Calculated properties

crystal, symmetry, case, theory, remark, result, measured
NaLaMgTeO6, P21/m, "O vacancy, site 2e at 0.81 0.25 0.99, in the growth that favours it most", r2SCAN with HSE06 band edges, "further charges may be stable; By its imaginary polar vibration the perfect crystal would distort at 0 K, and these numbers are for the undistorted form", formation energy at the VBM for charge state +2 -3.32 eV; formation energy at the VBM for charge state +1 -0.52 eV; formation energy at the VBM for charge state 0 2.14 eV, -
orthorhombic O₆PdPt₂Sr, No. 65, -, r2SCAN meta-GGA, -, bulk modulus K 195 GPa, -
tetragonal GeHV₃, No. 131, -, r2SCAN meta-GGA, -, shear modulus μ 115 GPa; Young's modulus E 289 GPa, -
orthorhombic Al₄BaS₇, No. 31, -, r2SCAN meta-GGA, -, vibrational free energy at 50 K 48 meV/atom; vibrational free energy at 100 K 45 meV/atom; vibrational free energy at 200 K 30 meV/atom; vibrational free energy at 298 K 6 meV/atom; vibrational free energy at 600 K -106 meV/atom; vibrational free energy at 1000 K -312 meV/atom, -
L12 TiCo3, Pm-3m, -, r2SCAN meta-GGA, -, density 8.08 g/cm3; atomization energy per atom 4.88 eV/atom; density of states at the Fermi level 0.85 per eV per atom, -
tetragonal Mg₄MnRh₅, No. 123, -, r2SCAN meta-GGA, -, density of states at the Fermi energy 0.49 per eV per atom, -
cubic Sb₃TeY₄, No. 221, -, r2SCAN+rVV10, -, perceptual lightness L* 66; color coordinate a* -2; CIE b* -2; C* 2, -
cubic Ba₄CaO₁₂Sb₃, No. 229, -, r2SCAN meta-GGA, -, shear modulus μ 82 GPa; Young's modulus E 204 GPa, -
rhombohedral BaCa₂In₄Mg, No. 166, -, r2SCAN meta-GGA, -, Vzz(Ba) -6.06 ×10²¹ V/m²; (Vxx − Vyy)/Vzz at the Ba site 0.00; size of the Ba NMR quadrupolar coupling CQ 34.6 MHz; highest Ba NQR frequency 17.3 MHz; Vzz(Ca) 1.24 ×10²¹ V/m²; (Vxx − Vyy)/Vzz at the Ca site 0.00, -
hexagonal AuGaHf, No. 187, mobile holes (h⁺), r2SCAN + SOC, "The undoped crystal's own electrons and holes change the coefficient by 10 μV/K or more up to 10²¹ per cm³ at 300 K, up to 10²¹ at 600 K and up to 10²¹ at 900 K, and the second set's often at heavier doping and lower temperature too. Those values, of which some even have their sign reversed, hang on the overlap, and on giving electrons and holes the same relaxation time. HSE06 gives these bands no gap", S at carrier concentration 1e+18 cm⁻³ and T = 300 K -16 μV K⁻¹; S at carrier concentration 1e+19 cm⁻³ and T = 300 K -16 μV K⁻¹; S at carrier concentration 1e+20 cm⁻³ and T = 300 K -16 μV K⁻¹; S at carrier concentration 1e+21 cm⁻³ and T = 300 K -3 μV K⁻¹, -
IrSi/Ge(111), -, -, r2SCAN meta-GGA, -, interfacial energy γ 1.12 J/m2, -
HP-Bi₂O₃, -, -, a fit to the RPA's screening (on r2SCAN's bands), -, range-separation parameter μ 1.31 Å⁻¹, -
orthorhombic Au₅Ca₃Ga₆, No. 59, -, r2SCAN meta-GGA, -, average Bader charge of Ca 1.42 e; average Bader charge of Au -1.17 e; average Bader charge of Ga 0.26 e, -
orthorhombic ScAlN₂(110) [wurtzite (10-10)]/rhombohedral NaLuS₂(0001), -, -, r2SCAN+rVV10 with HSE06 band edges, -, valence band offset (ScAlN₂ relative to NaLuS₂) -0.48 eV; conduction band offset (ScAlN₂ relative to NaLuS₂) 0.49 eV, -
rhombohedral Al₂BaBi₂O₇, No. 155, -, r2SCAN meta-GGA, without LO-TO splitting, ω_max(Γ) 939 cm⁻¹, -
AuTaSe, C2/m, -, r2SCAN+rVV10, -, density 13.26 g/cm3; signed distance to the hull of all other phases (positive above) 29 meV/atom; atomization energy per atom 5.45 eV/atom; density of states at the Fermi level 0.36 per eV per atom, -
monoclinic Fe₄Nb₂O₉, No. 9, -, r2SCAN+U, -, 11 component of the elastic stiffness tensor in Voigt notation 247 GPa; 12 component of the elastic stiffness tensor in Voigt notation 139 GPa; 13 component of the elastic stiffness tensor in Voigt notation 121 GPa; 22 component of the elastic stiffness tensor in Voigt notation 244 GPa; 23 component of the elastic stiffness tensor in Voigt notation 117 GPa; 33 component of the elastic stiffness tensor in Voigt notation 242 GPa, -
orthorhombic Cu₂Zn₄Zr₃, No. 66, -, r2SCAN meta-GGA, -, first-neighbor distance r(Cu–Zn) 2.45 angstrom; shortest Zn–Zn distance 2.45 angstrom; first-neighbor distance r(Zr–Cu) 2.88 angstrom; first-neighbor distance r(Zr–Zn) 2.89 angstrom, -
tetragonal AgCIrLa₂, No. 123, iridium-193 Mössbauer spectra, r2SCAN meta-GGA, -, Ir isomer shift δ (vs. Ir metal) 1.58 mm/s, -
hexagonal Zr(0001)/rhombohedral NaBiO₃(0001) interface, -, -, r2SCAN+rVV10, -, closest atomic contact across the interface 2.21 angstrom; interface dipole barrier 0.95 eV, -
orthorhombic ScSe₂Zr, No. 44, -, r2SCAN meta-GGA, -, "resistivity × MFP, worst axis 82.1 ×10⁻¹⁶ Ω m²; transport spin polarization 3 %", -
orthorhombic CoCuGeO₄, No. 74, -, r2SCAN+U+rVV10, -, maximum local moment m_max 2.58 μ_B; magnetisation μ0M 0.00 T; min(E_non-FM) − EFM -3 meV per magnetic atom, -
tetragonal Ba₂CuO₄Zn, No. 123, -, r2SCAN shifted to the HSE06 gap, -, theoretical absorption onset energy minus bandgap 0.40 eV; photon energy hν at the 10 per micron onset of direct absorption 2.62 eV; direct absorption coefficient at 589 nm 0.00 per μm; theoretical maximum power conversion efficiency of a 0.5 μm thick solar cell from direct absorption 8.4 %, -
hexagonal STi, No. 187, -, GGA-PBEsol, -, volume 14.3 Å^3/atom, STi (R-3m): volume 14.86 Å³/atom (diffraction)
trigonal SSeW, No. 164, Se on the W site, HSE06 hybrid DFT, -, ε(0/-) − Ev 0.80 eV; Ec − ε(0/-) 0.59 eV, -
Hf3Al on amorphous ZrO2, -, -, r2SCAN meta-GGA, a learned potential made the glass; this method failed a lab check: effective work function on HfO₂, metal gate effective work function 3.71 eV, -
orthorhombic CoSnZn, No. 38, -, MACE-MPA-0 (machine-learned potential), -, volume 17.1 Å^3/atom, -
Mg4RhPtSi2, P-6m2, -, PBEsol + SOC, -, maximum phonon energy 51 meV, -
triclinic AsF₁₂Na₆, No. 2, -, r2SCAN meta-GGA, -, Vzz(As) -1.24 ×10²¹ V/m²; (Vxx − Vyy)/Vzz at the As site 0.58; size of the As NMR quadrupolar coupling CQ 9.35 MHz; highest As NQR frequency 4.93 MHz, -
monoclinic PrS₆Tm₃, No. 11, -, r2SCAN meta-GGA, -, 44 component of the elastic stiffness tensor in Voigt notation 42.6 GPa; 55 component of the elastic stiffness tensor in Voigt notation 39.4 GPa; 66 component of the elastic stiffness tensor in Voigt notation 29.7 GPa; 15 component of the elastic stiffness tensor in Voigt notation 1.1 GPa; 25 component of the elastic stiffness tensor in Voigt notation -1.0 GPa; 35 component of the elastic stiffness tensor in Voigt notation -10.0 GPa, -
orthorhombic La₂O₆Te, No. 19, -, r2SCAN meta-GGA, -, La root mean square displacement (1D RMSD) at 298 K 0.072 angstrom; Te root mean square displacement (1D RMSD) at 298 K 0.063 angstrom; O root mean square displacement (1D RMSD) at 298 K 0.094 angstrom, -
Ag2ZnPbS4, I-4, -, r2SCAN50, -, theoretical band-gap energy 3.05 eV, -